Measured properties

BaMn2As2 (tetragonal ThCr2Si2-type, I4/mmm, Z = 2, single crystal, 293 K, single-crystal x-ray diffraction) by measurement -> conventional cell volume 234.1 Å³
Pu2Co (P-62m, Z = 3, X-ray diffraction) by measurement -> conventional cell volume 191.9 Å³
LiZnAs (fluorite, F-43m, 12 atoms per cell) by measurement -> conventional cell volume 207.9 Å³
Ti2N (ε, tetragonal, P42/mnm, Z = 2) by measurement -> conventional cell volume 73.94 Å³
SrVO3 (cubic perovskite, Pm-3m, 5 atoms per cell, powder X-ray diffraction) by measurement -> conventional cell volume 56.71 Å³
Fe2Se3O9 (P63/m, Z = 2, 293 K, diffraction) by measurement -> conventional cell volume 393.1 Å³
ThSe (B1, Fm-3m, 8 atoms per cell) by measurement -> conventional cell volume 204.3 Å³
KNa2 (C14 Laves (MgZn2 type), P63/mmc, 12 atoms per cell) by measurement -> conventional cell volume 599.7 Å³